Simulation summary

Q: What does DFT-LDA give for MgTa2O6 (magnesium tantalum oxide) (P321) (compare: structure)?
A: The V_LDA is 11.12 Å³ per atom and the E_f (LDA) is -3.169 eV atom⁻¹.
In experiments on MgTa2O6 (P42/mnm), the volume is 11.38 Å³/atom (diffraction).